{"compound": "ZrS3", "space_group": "P21/m", "system": "+2.25% shear deformation between [001] and [010]", "experimental value": "unstrained ZrS3 (P21/m): hole mass = 0.87 m_e (along b, nano-ARPES)", "method": "r2SCAN+D3(BJ)", "orientationally averaged effective hole mass (harmonic average) [m₀]": 0.723, "strain energy [meV/atom]": 0.679, "shear stress τ [GPa]": 0.460}
{"compound": "WLiRbO4", "space_group": "P31c", "method": "vdW-DF-cx", "remark": "doubtful", "orientationally averaged effective hole mass (harmonic average) [m₀]": 3.528}